First-principles data

r2SCAN predicts that a (110) slab of copper germanide Cu7Ge (Fm-3m) (top layer 4 Cu, then Cu3Ge and, on the other side, top layer Cu3Ge, then 4 Cu) has a surface energy averaged over both terminations of 1.56 J/m² and an average isotropic surface stress (positive = tensile) of 1.7 N/m.
r2SCAN gives Y3PtGa3Ge2 (P-62m) an electric field gradient Vzz at Y of -1.58 ×10²¹ V/m², an electric field gradient Vzz at Ga of -6.76 ×10²¹ V/m², a Ga-site field-gradient asymmetry parameter of 0.08, a Ga quadrupolar coupling magnitude of 28.0 MHz and a highest pure quadrupole resonance frequency of gallium of 14.0 MHz.
r2SCAN gives the potassium silver fluoride KAg3F4 (Pm-3n) an average electron effective mass of 0.54 mₑ.
r2SCAN+U predicts that the silver titanium fluoride AgTiF6 (P-1) has a largest site-resolved magnetic moment of 0.62 μ_B, a Js of 0.00 T and an energy of the lowest non-ferromagnetic order relative to the ferromagnetic state of -5 meV per magnetic atom.
r2SCAN gives CdIn2S4 (Fd-3m) a mean atomic volume of 23.2 A^3/atom. As measured, it has a volume of 22.48 Å³/atom (diffraction).
r2SCAN predicts that MgHf3Zn2Al18 (Pmm2) has a bulk modulus B0 of 100 GPa.
r2SCAN with spin–orbit coupling gives conduction electrons in lanthanum copper antimonide La3Cu3Sb4 (I-43d) (remark: The undoped crystal's own electrons and holes change the coefficient by 10 μV/K or more up to 10¹⁹ per cm³ at 600 K and up to 10¹⁹ at 900 K, and the second set's often at heavier doping and lower temperature too. Those values hang on the gap, and on giving electrons and holes the same relaxation time. r2SCAN usually makes a gap too narrow. HSE06 gives these bands a gap of 0.40 eV) a peak τ-scaled power factor σS²/τ at 600 K under the constraint abs(S) ≥ 100 μV K⁻¹ of 10 ×10¹⁰ W/(m K² s) and a peak τ-scaled power factor σS²/τ at 900 K under the constraint abs(S) ≥ 100 μV K⁻¹ of 19 ×10¹⁰ W/(m K² s).
r2SCAN gives Zr5Pb3Ge (P63/mcm) a bulk modulus B0 of 109 GPa.
strained cells' stresses (r2SCAN) gives the rubidium copper vanadium telluride RbCu2VTe4 (Ama2) (temperature: 300, bands: hse06, carriers: electrons, doping: 19) a longitudinal elastic modulus (AMSET input) of 30 GPa.
r2SCAN+rVV10 gives a (01-12) slab of lanthanum yttrium scandium selenide LaY2ScSe6 (R3) (top layer Se, then Se and Y, from the bulk band edges) an E_vac − E_CBM of 3.50 eV.
r2SCAN+rVV10 gives the rubidium chromium plutonium telluride Rb3CrPu2Te6 (C2/m) a magnitude of the Cr spin magnetic moment with spin-orbit coupling of 3.37 μ_B and a magnitude of the Pu spin magnetic moment with spin-orbit coupling of 4.78 μ_B.
HSE06 predicts that MnGe(SO4)3 (R3c) has a theoretical smallest direct gap of 3.70 eV.
r2SCAN+rVV10 gives the strontium scandium selenide SrSc2Se4 (P2/m) a mean atomic volume of 26.8 A^3/atom.
HSE06 predicts that TaBS (R-3m) has a theoretical E_gap of 0.00 eV.
r2SCAN gives a neutral Sb vacancy (site 2 of 3) in B6P2AsSb3 (P3m1) (48-atom cell, from the pure elements) a ΔEf of 4.35 eV.
HSE06 predicts that the magnesium zinc telluride Mg5ZnTe6 (P-31m) (-2% axial strain in the [0001] direction) has a theoretical E_gap of 0.38 eV.
r2SCAN predicts that the rubidium copper magnesium chloride RbCuMgCl6 (C2) has a non-SOC r2SCAN band gap of 0.60 eV.
HSE06 predicts that the rubidium platinum protactinium sulfide RbPtPaS3 (Cmcm) has a theoretical smallest direct gap of 1.42 eV, a theoretical Eg (with SOC) of 1.26 eV and a theoretical Eg^dir (with SOC) of 1.31 eV.
HSE06 gives a substitutional tellurium impurity at the germanium site in alpha-PbO2-type GeO2 (site fraction 1/8) a theoretical maximum gap around the Fermi energy of 2.418 eV and a theoretical electronic gap between occupied and empty levels of 2.418 eV. As measured, undoped GeO2 (rutile, P42/mnm) has a band gap of 4.6 eV.
MS-PBEl predicts that the scandium silver oxide ScAgO2 (P3m1) has a heat of formation of -2.16 eV atom⁻¹.
HSE06 with spin–orbit coupling predicts that conduction electrons in aluminum titanium oxide Al2TiO5 (Cmc21) has a thermopower at 900 K for a doping level of 1e+18 cm⁻³ of -822 uV/K, a thermopower at 900 K for a doping level of 1e+19 cm⁻³ of -624 uV/K, a thermopower at 900 K for a doping level of 1e+20 cm⁻³ of -426 uV/K and a thermopower at 900 K for a doping level of 1e+21 cm⁻³ of -226 uV/K.
r2SCAN gives MgZrCu4 (F-43m) a bulk modulus B0 of 128 GPa.
PBEsol gives CaCuO2 (Cmmm) (+0.5% uniaxial strain along [001]) a mean atomic volume of 11.6 A^3/atom.
evGW0@r2SCAN predicts that a substitutional oxygen impurity at the fluorine site (next to 8 F, 1 La, 1 Na and 2 Sr) in sodium strontium lanthanum fluoride NaSrLaF6 (P3) (x_O = 16.7%) has a theoretical electronic gap between occupied and empty levels of 5.673 eV.